Simulation summary

Calculations on magnesium hexafluorostannate (Fm-3m, #225) with r2SCAN meta-GGA yield a shear modulus of 41.0 GPa, an elastic modulus (E) of 105 GPa, a Poisson's coefficient ν of 0.29, a mass density of 3.49 g/cm^3, a bulk modulus under hydrostatic loading of 82.1 GPa and an elastic anisotropy (universal index) of 2.6. With SCAN, we obtain for Y<sub>2</sub>GaGe (Amm2, #38) a cell volume per atom of 23.0 Å3/atom. Calculations on SnGeSe<sub>4</sub> (I-4, #82) (superlattice with 1/1 periodicity) with r2SCAN+D3(BJ) (remark: doubtful: it includes the strain energy of another functional's geometry) yield a ΔH<sub>f</sub> of -0.34 eV per atom. Calculations on Na<sub>2</sub>Ti(PO<sub>4</sub>)<sub>2</sub> (P-3, #147) with r2SCAN meta-GGA yield an electron effective mass in the ab plane of 5.4 m_0. With DFT-LDA, we obtain for ZnWSe<sub>4</sub> (Pnc2, #30) (remark: doubtful: it includes the strain energy of another functional's geometry) a ΔH<sub>f</sub> of -0.19 eV per atom. With r2SCAN meta-GGA, we obtain for TiNb4Mn5 (P4/mmm) a lightness (L*) of 84, an a* of -1, a CIELAB b* of 1 and a C*<sub>ab</sub> of 1. With r2SCAN meta-GGA, we obtain for Zr<sub>4</sub>ZnAs (P4/mcc, #124) an average QTAIM charge of Zr of 0.73 e, an average QTAIM charge of Zn of -1.38 e and an average QTAIM charge of As of -1.52 e. With r2SCAN+rVV10, we obtain for a dilute P solute in hafnium pentatelluride (Cmcm, #63) (remark: it replaces Te) an enthalpy of dissolution per solute atom at saturation of 0.66 eV and a volume difference relative to the pure host of -13.5 Å³ per solute atom. With HSE06+D3, we obtain for a sheet of CuC<sub>4</sub>NH<sub>3</sub>I (P-1, #2) (2 ML) a cleavage energy of 0.22 J/m². With r2SCAN meta-GGA, we obtain for Rh<sub>3</sub>CuAl<sub>4</sub> (Pmmm, #47) a ρλ along the worst axis of 20.2 ×10⁻¹⁶ Ω m². With r2SCAN with HSE06 band edges, we obtain for a Te vacancy defect in Cu<sub>2</sub>HfTe<sub>2</sub>S (C2/m, #12) (Wyckoff 4i, x = 0.07, y = 0, z = 0.79, growth conditions giving the defect its lowest formation energy) (remark: further charges may be stable) an E<sub>form</sub> (E<sub>F</sub> at midgap) of 3.17 eV. With HSE06 hybrid DFT, we obtain for CaNiC (P4<sub>2</sub>/mmc, #131) a ΔH<sub>f</sub> of 0.08 eV per atom. Calculations on TaMoGaC (P-6m2, #187) with r2SCAN meta-GGA yield a bare Drude plasma energy of 4.58 eV, a smallest principal Drude plasma energy ħω_p of 2.39 eV, a lowest plasmon energy ħω_pl of 21.86 eV, an α<sub>s</sub> (opaque sample) of 42 %, a VLT (10 nm film) of 25 % and a spectral width of the hyperbolic regime of 0.00 eV. With r2SCAN+rVV10, we obtain for Li<sub>2</sub>CO<sub>3</sub>(001) covered by Cu(111) an interface spacing of 2.56 Å. With HSE06 hybrid DFT, we obtain for CaAl2Si2-type BaCd<sub>2</sub>As<sub>2</sub> a calculated minimum vertical gap between the valence and conduction bands of 0.98 eV. Experiment gives BaCd2As2 (P-3m1) a band gap of 0.73 eV (powder, photoluminescence). Calculations on Sc<sub>2</sub>Fe<sub>17</sub> (R-3m, #166) with HSE06 hybrid DFT yield a DOS within ~0.4 eV of E<sub>F</sub> of 0.348 states/eV per atom, a near-E<sub>F</sub> spin polarization of -41.21 % and a largest local spin magnetic moment μ<sub>spin</sub> of 3.000 μ_B. With r2SCAN meta-GGA, we obtain for YNi<sub>3</sub> (R-3m, #166) a g(E<sub>F</sub>) of 0.72 per eV per atom. With r2SCAN+rVV10, we obtain for LaRuGeO (P4/nmm) an incompressibility of 96 GPa. Calculations on La<sub>2</sub>Ni<sub>9</sub>In (Cmmm, #65) with r2SCAN meta-GGA yield a shear modulus of 56.0 GPa, an elastic modulus (E) of 148 GPa, a Poisson's coefficient ν of 0.32, a mass density of 8.55 g/cm^3, a bulk modulus under hydrostatic loading of 135 GPa and an elastic anisotropy (universal index) of 0.37. Calculations on a W dopant on an Y site in YAG (YAG) (Ia-3d, #230) with DD-RSH-CAM yield a zero-phonon line energy E<sub>ZPL</sub> for capture of an electron by the defect with charge +2 of 4.45 eV, a reorganisation energy λ for electron capture by a centre of charge +2 of 1.40 eV, an average phonon energy ⟨ħω⟩ for electron trapping at a defect of charge +2 of 74 meV, a Huang–Rhys factor S (lower bound, electron capture, q = +2) of 18.9, a classical barrier for nonradiative electron capture in the +2 charge state of 1.66 eV and an emission peak energy for radiative electron capture in charge state +2 of 3.05 eV. Calculations on interstitial Ru in amorphous HfO2 (mean over sites) with HSE06 hybrid DFT (remark: this method failed its lab check; a learned potential made the glass) yield a (+1/0) thermodynamic transition level above the valence band edge of 3.53 eV, a (+1/0) thermodynamic transition level below the conduction band edge of 2.09 eV, a (+2/0) thermodynamic transition level above the valence band edge of 3.37 eV and a (+2/0) thermodynamic transition level below the conduction band edge of 2.24 eV. With MACE-MPA-0 (machine-learned potential), we obtain for Na<sub>3</sub>BrI<sub>2</sub> (Immm, #71) a cell volume per atom of 32.4 Å3/atom. With r2SCAN + SOC, we obtain for holes in delafossite AgScO2 (R-3m) a Seebeck coefficient at room temperature and a carrier concentration of 1e+18 cm⁻³ of 672 μV K⁻¹, a Seebeck coefficient at room temperature and a carrier concentration of 1e+19 cm⁻³ of 474 μV K⁻¹, a Seebeck coefficient at room temperature and a carrier concentration of 1e+20 cm⁻³ of 281 μV K⁻¹ and a Seebeck coefficient at room temperature and a carrier concentration of 1e+21 cm⁻³ of 122 μV K⁻¹. Calculations on the tetragonal HfH<sub>2</sub>(101)/monoclinic In<sub>2</sub>Ge<sub>2</sub>O<sub>7</sub>(111) interface with r2SCAN+rVV10 with HSE06 band edges (remark: this method failed a lab check: a barrier's change between two metals on one substrate) yield an electron Schottky barrier of 0.06 eV and a hole Schottky barrier of 3.81 eV.